K2AgMnCl6 in P21/c by DFT-PBE => largest atomic moment 3.54 μB, magnetisation 0.17 T, lead of parallel spins over the best other order 6 meV per magnetic atom
RaNiMn2O6 in Cm by r2SCAN+U (remark: the magnetic order is undecided) => largest atomic moment 2.67 μB, magnetisation 0.34 T, lead of parallel spins over the best other order -19 meV per magnetic atom
GdClF in R3m by r2SCAN+rVV10 => largest atomic moment 7.11 μB, magnetisation 0.00 T, lead of parallel spins over the best other order -1 meV per magnetic atom
O3-NaCrO2 in R-3m by DFT-r2SCAN => largest atomic moment 2.41 μB, magnetisation 0.00 T, lead of parallel spins over the best other order -32 meV per magnetic atom
brucite-type Mn(OH)2 by r2SCAN+rVV10 => largest atomic moment 4.25 μB, magnetisation 0.00 T, lead of parallel spins over the best other order -8 meV per magnetic atom [lab value: ordered moment = 4.95 μB (powder, for Mn, low-temperature magnetic structure determination)]
UTe2I2 in C2/m by r2SCAN+rVV10 => largest atomic moment 2.19 μB, magnetisation 0.00 T, lead of parallel spins over the best other order -5 meV per magnetic atom
MnWO4 in P2/c by DFT-HSE06 => largest atomic moment 4.20 μB, magnetisation 0.00 T, lead of parallel spins over the best other order -9 meV per magnetic atom [lab value: ordered moment = 4.6 μB (for Mn, at a low temperature, by neutron powder diffraction, on a polycrystal)]
FeCr(BO3)2 in R-3 by r2SCAN+rVV10 => largest atomic moment 3.96 μB, magnetisation 0.27 T, lead of parallel spins over the best other order -96 meV per magnetic atom
Eu2HfO5 in Cc by DFT-r2SCAN => largest atomic moment 5.96 μB, magnetisation 1.23 T, lead of parallel spins over the best other order 3 meV per magnetic atom
Ca2Mn2PdSb4 in P4mm by DFT-r2SCAN => largest atomic moment 4.08 μB, magnetisation 0.00 T, size of the spin polarisation at Fermi level 0.0 %, lead of parallel spins over the best other order -220 meV per magnetic atom
Fr2Rb2V3F10 in C2/m by r2SCAN+U => largest atomic moment 2.22 μB, magnetisation 0.00 T, lead of parallel spins over the best other order -77 meV per magnetic atom
Cu2B2O5 in P-1 by DFT-r2SCAN => largest atomic moment 0.70 μB, magnetisation 0.00 T, lead of parallel spins over the best other order -20 meV per magnetic atom